Reported measurements

[experimental] MgAl2S4 (Pnma, Z = 4, diffraction): cell volume = 534.8 Å³
[experimental] TmCd2 (P-3m1, 3 atoms per cell, diffraction): cell volume = 70.39 Å³
[experimental] CsCaCO3F (P-62m, 21 atoms per cell, 293 K, diffraction): cell volume = 340.1 Å³
[experimental] LiBi (α, P4/mmm, 2 atoms per cell): cell volume = 48.38 Å³
[experimental] Nb3Au (Pm-3n, 8 atoms per cell, experimental value quoted from earlier compilations): cell volume = 140.6 Å³
[experimental] FeBr2 (CdI2 type, P-3m1, 3 atoms per cell): cell volume = 74.74 Å³
[experimental] ScNi2 (Fd-3m, 24 atoms per cell, diffraction): cell volume = 332.2 Å³
[experimental] Cs4B9Se9 (P-1, Z = 2, diffraction): cell volume = 1167 Å³
[experimental] MnS (α, cF8, Fm-3m, Z = 4): cell volume = 142.2 Å³
[experimental] EuTe (Fm-3m, Z = 4, diffraction): cell volume = 283.9 Å³
[experimental] Li2SrGeS4 (tetragonal, I-42m, Z = 2): cell volume = 331.7 Å³
[experimental] CsPbCl3 (Pnma, Z = 4, 295 K, powder XRD): cell volume = 702.1 Å³
[experimental] ScPtSn (P-62c, Z = 6, single crystal, single-crystal X-ray diffraction): cell volume = 344.4 Å³
[experimental] NbCo2 (Fd-3m, Z = 8, 293 K, X-ray powder diffraction with Si internal standard): cell volume = 311.3 Å³
[experimental] AgAlS2 (chalcopyrite, I-42d, Z = 4, 298 K): cell volume = 334.8 Å³
[experimental] LaSO (Pbcm, 24 atoms per cell, diffraction): cell volume = 465.5 Å³